Computed values

* rhombohedral Sb (R3̄m), at 1.5 GPa: PBE theoretical band gap 0.00 eV [experimental value: Sb (amorphous) at ambient pressure: band gap 0.1 eV]
* KFe₂Ni₂As₄ (potassium iron nickel arsenide) (Pmma): r2SCAN formation energy -0.24 eV per atom
* NaV₄O₁₀ (sodium vanadium oxide) (P2₁/c): r2SCAN+U volume 12.7 Å³ per atom
* K₄H₃(OH) (Fmm2): rev-vdW-DF2 net magnetic moment 0.00 μB per atom
* HfMo₄Si₃ (hafnium molybdenum silicide) (I4/mcm): PBE formation energy -0.34 eV per atom
* LiMnF4 (P21/c): PBE density 3.31 g/cm³, energy above competing phases -6 meV/atom, cohesive energy 4.32 eV/atom
* Nb₈C₇ (niobium carbide) (P4₃32): r2SCAN share of sunlight that a flat surface absorbs 37 %, plasmonic quality −ε1/ε2 at 633 nm 0.29, reflectance at 633 nm 61 %, transmittance of daylight through a film 10 nm thick 24 %, contrast of the reflectance between polarisations at 633 nm 0 points, ratio of the second-greatest to the greatest of the three principal plasma energies 1
* Pd(100)|MgO|NiO|MgO at −0.6% strain: PBE work function 3.42 eV, ordering energy 135 meV, film's stress -23.0 N/m, work of separation 1.03 J/m²
* In₄Te₂SeS (P3m1), ε_biaxial = -1%, strain plane (0001) in the ordered-cell basis: PBE+D3(BJ) lattice constant a 4.097 Å, lattice constant c 16.99 Å
* MgHgO₂ (magnesium mercury oxide) (P6₃/mmc): PBEsol density 8.03 g/cm³
* Nb₂CCl₂ MXene (P3̄m1): r2SCAN+rVV10 density 5.33 g/cm³, energy above competing phases -23 meV/atom, cohesive energy 6.00 eV/atom, states at Fermi level 0.32 per eV per atom
* YCCl (C2/m): r2SCAN+rVV10 shear modulus 19 GPa, Young's modulus 49 GPa
* Sr₂NiO₂Br₂ (I4/mmm): r2SCAN+U+rVV10 volume 19.2 Å³ per atom
* TiWRuC (titanium tungsten ruthenium carbide) (P6̄m2): PET-MAD-S 1.6 (machine-learned potential) lowest optical phonon at the zone centre (negative if imaginary) 46.56 cm⁻¹
* TiP (titanium phosphide) (P6̄m2): r2SCAN net magnetic moment 0.42 μB per atom
* MnP₂O₆ (I4̄2m): PBE density 1.88 g/cm³, energy above competing phases -24 meV/atom, cohesive energy 5.29 eV/atom [experimental value: MnP2O6 (amorphous): density 2.92 g/cm³ (melt-quenched glass)]
* Li7Ce2Co2 (Cmmm): r2SCAN volume 20.8 Å³ per atom
* LuS₃ (lutetium sulfide) (Cmcm): r2SCAN+rVV10 width of the hyperbolic range of photon energy 2.69 eV, chroma C* 8, lightness L* 85, redness a* -3, yellowness b* 7, least plasma energy over polarisations 0.39 eV
* LaAuGe (lanthanum gold germanide) (P6₃mc): r2SCAN lattice constant a 4.490 Å, lattice constant c 8.216 Å, density 9.457 g/cm³, mean distance to the nearest neighbour 2.804 Å, shortest distance from Au to its first shell of neighbours 2.607 Å, longest distance from Au to its first shell of neighbours 2.607 Å [experimental value: a = 4.462, c = 8.161 Å (diffraction)]
* Ba₂SO (P4/mmm): PBEsol (remark: doubtful: the cell and its end members may not have kept one structure) energy of mixing from BaS and BaO in the Fm-3m structure 215.8 meV/atom
* KAl(SO₄)₂ (P3̄m1), compare: structure: RPBE volume in RPBE 15.45 Å³ per atom, formation energy in RPBE -1.673 eV per atom [experimental value: KAl(SO4)2 (P321): volume 12.72 Å³/atom (diffraction)]
* fluorite-type CoSi2 (Fm-3m), at 4 GPa: PBEsol lattice constant a 5.278 Å, density 5.201 g/cm³, mean distance to the nearest neighbour 2.285 Å, shortest distance from Si to its first shell of neighbours 2.285 Å, longest distance from Si to its first shell of neighbours 2.285 Å, change in volume -1.951 % [experimental value: CoSi2 (CaF2 type, Fm-3m) at ambient pressure: a = 5.37 Å; CoSi2 (cubic, Fm-3m) at ambient pressure: density 4.94 g/cm³ (theoretical density)]
* CsCdCl₃ (cesium cadmium chloride) (P6₃/mmc): r2SCAN+rVV10 volume 29.3 Å³ per atom [experimental value: CsCdCl3 (Pm-3m): volume 28.12 Å³/atom (diffraction)]
* Th-Tl-In compound ThTl₂In (P4/mmm): r2SCAN volume 27.3 Å³ per atom